First-principles data

Within HSE06, a neutral missing K atom (site 1 of 2) in K2PbHfSe4 (potassium lead hafnium selenide) in P2/m (32 atoms per supercell, pure elements as reference) (remark: doubtful: it includes the strain energy of another functional's geometry) is found to have a formation energy of 2.36 eV.

Cl2 Ga1 I1 in C2/m (at a pressure of 4.5 GPa) was studied in LDA, where its volume per atom equals 24.9 Å3/atom.

Within r2SCAN, SrAl2Si2O8 in P21/c is found to have an average electron effective mass of 0.47 m_0.

intermetallic NbRu2Au in P4/mmm was studied in r2SCAN, where its unscreened Drude plasma energy equals 5.42 eV, its minimum principal-axis bare plasma energy ħω_p,min equals 4.81 eV, its energy of the lowest plasmon mode equals 13.20 eV, its absorptance averaged over the solar spectrum in the opaque limit equals 35 %, its visible light transmittance of a 10 nm film equals 8 % and its width of the energy range where the principal components of Re ε differ in sign equals 0.00 eV.

Within r²SCAN+rVV10, C7H6F2 in P2_1/c is found to have a me* along a of 1.5 m_0, an electron m* (∥ b) of 3.3 m_0 and a me* (⊥ ab) of 6.3 m_0.

Within r²SCAN+rVV10, the (100) surface of La2BiTe in I41/amd is found to have a surface energy γ of 0.62 J/m2.

Within r²SCAN+rVV10 with HSE06 band edges, trigonal Si3N4(10-10) deposited on Si3Ge(112) [diamond structure (110)] is found to have a valence band discontinuity ΔEv (positive if higher in Si3N4) of -1.71 eV and a conduction band discontinuity ΔEc (positive if higher in Si3N4) of 3.61 eV.

Within r²SCAN+U, Y2Ni2O7 (yttrium nickel oxide) in Fd-3m is found to have a density-of-states mass of conduction electrons of 1.7 m_0, a Nc at room temperature of 5.5e+19 cm⁻³, a ΔE to next CB of 0.00 eV, a hole eff. mass of 1.9 m_0, a hole density-of-states effective mass of 5.6 m_0 and a hole effective density of states (Nv) at room temperature of 3.3e+20 cm⁻³.

Within HSE06, Ba1 Fe1 Gd1 Ni1 O5 in P4mm is found to have a size of the largest magnetic moment inside any gadolinium atomic sphere of 6.90 μ_B, a size of the largest magnetic moment inside any iron atomic sphere of 3.76 μ_B, a size of the largest magnetic moment inside any nickel atomic sphere of 1.60 μ_B and a size of the largest magnetic moment inside any oxygen atomic sphere of 0.16 μ_B.

Within r²SCAN+rVV10, RbLaSe2 (rubidium lanthanum selenide) in R-3m is found to have a volume per atom of 33.6 Å3/atom. When it is measured, the volume is 33.60 Å³/atom (153 K, diffraction).

Within r2SCAN, the (0001) surface of Au2Al3Sn in R-3m is found to have a surface energy γ of 0.27 J/m2.

Within HSE06, CaAl2Si2O7(OH)2·H2O in Pna21 is found to have a computed bandgap energy of 7.13 eV.